Calculated properties

| compound | space group | system | theory | remark | result | experimental value |
|---|---|---|---|---|---|---|
| La₃BiO₆ | Ia3̄ | - | r2SCAN meta-GGA | - | net magnetic moment μ 0.00 μ_B/atom | - |
| Hf2Pt9Bi | P4/mmm | - | r2SCAN meta-GGA | - | imaginary part of the interband dielectric function at 0.5 eV 18; imaginary part of the interband dielectric function at 0.75 eV 19; imaginary part of the interband dielectric function at 1 eV 26; imaginary part of the interband dielectric function at 1.25 eV 32; imaginary part of the interband dielectric function at 1.5 eV 29; imaginary part of the interband dielectric function at 2 eV 34 | - |
| SrAl₂O₄ | P2₁ | -1.5% biaxial strain parallel to (010) | r2SCAN meta-GGA | - | volume per atom 13.5 Å3/atom | unstrained SrAl2O4 (P21): volume 13.71 Å³/atom (diffraction) |
| Ba₂AuAs | Fm3̄m | - | r²SCAN and r²SCAN+rVV10 | - | total (electronic + ionic) dielectric constant 29.7 | - |
| WRu₃ | Pm3̄m | - | r2SCAN meta-GGA | - | unscreened Drude plasma energy 7.60 eV; lowest plasmon energy 10.35 eV; quasi-static Q_LSPR (−ε1/ε2) at 633 nm 0.19; percentage of solar radiation absorbed by an opaque slab 28 %; VLT (10 nm film) 9 %; average interband contribution to Im(ε) in the 800–2500 nm range 55 | - |
| Zr₂Ru₅GeB₂ | P4/mbm | - | r2SCAN meta-GGA | - | unscreened Drude plasma energy 3.33 eV; minimum Drude plasma frequency over polarization directions 2.21 eV; lowest plasmon energy 21.89 eV; percentage of solar radiation absorbed by an opaque slab 50 %; VLT (10 nm film) 21 %; width of the hyperbolic frequency range 0.00 eV | - |
| hexagonal perovskite Ba₃MgSb₂O₉ | - | - | HSE06 hybrid DFT | - | calculated minimum direct energy gap 4.82 eV | - |
| CaYCuTe₃ | P2₁/m | (100) slab, CuTe-terminated, with Ca beneath, from the bulk band edges | HSE06 hybrid DFT | - | surface IP 6.25 eV | - |
| AuCu I | - | uniaxially strained by +2% along [100], zero transverse strain | GGA-PBEsol | doubtful | total energy per atom referenced to zero strain 4.110 meV per atom | - |
| Hf₂Ni₇ | C2/m | - | r2SCAN meta-GGA | - | volume per atom 12.4 Å3/atom | - |
| Cd₂LuSbO₆ | C2/m | same cell size and shape as Ca₂LuSbO₆ | r2SCAN meta-GGA | doubtful | hole effective mass mh* harmonically averaged over directions 2.036 m0 | - |
| Ca₅Bi₂ | C2/c | - | r²SCAN+rVV10 | - | volume per atom 35.0 Å3/atom | - |
| Tl₄PaS₄ | C2/m | - | r²SCAN+rVV10 | - | Pa spin moment magnitude (with SOC) 0.78 Bohr magnetons | - |
| La₂Nb₂O₅S₂ | I4/mmm | Bᵢ×, 33 atoms per supercell | GGA-PBEsol | - | DOS near EF (about ±0.4 eV) 0.110 states/eV per atom | - |
| BiCu₂AlS₄ | I4̄2m | - | r2SCAN meta-GGA | - | CBM effective mass 0.84 m0 | - |
| MgAl₂SnO₆ | R3 | - | r2SCAN meta-GGA | without LO-TO splitting | top zone-centre optical mode 712 cm-1 | - |
| SrHF | P4/nmm | - | HSE06 hybrid DFT | - | calculated bandgap 3.99 eV | - |
| Ba₃Ag | Cmcm | - | r2SCAN meta-GGA | - | volume per atom 50.3 Å3/atom | - |
| SrCd₃Au₄ | P3m1 | - | GGA-PBEsol | - | DOS near EF (about ±0.2 eV) 0.373 states/eV per atom | - |
| film of cubic TiN(100) on monoclinic Cu₂SiSe₃(010) | - | - | r²SCAN+rVV10 | - | minimum interfacial distance 2.10 Å; interface dipole -2.03 eV | - |
| ZnBeSe₂ | I4̄2d | - | r2SCAN meta-GGA | - | highest polar LO phonon frequency 519 cm-1 | - |
| KMgMnBr₆ | P3̄1c | - | r2SCAN meta-GGA | - | TMF 87 K; θCW 87 K; width of the magnon spectrum 17 meV | - |
| Hf4MnBi2 | I4/mcm | - | r2SCAN meta-GGA | - | N(EF) 0.48 per eV per atom | - |
| HfCuGe | P6̄m2 | same cell size and shape as HfCuSn | GGA-PBEsol | - | electrical resistivity at 300 K 119.3 μΩ·cm | - |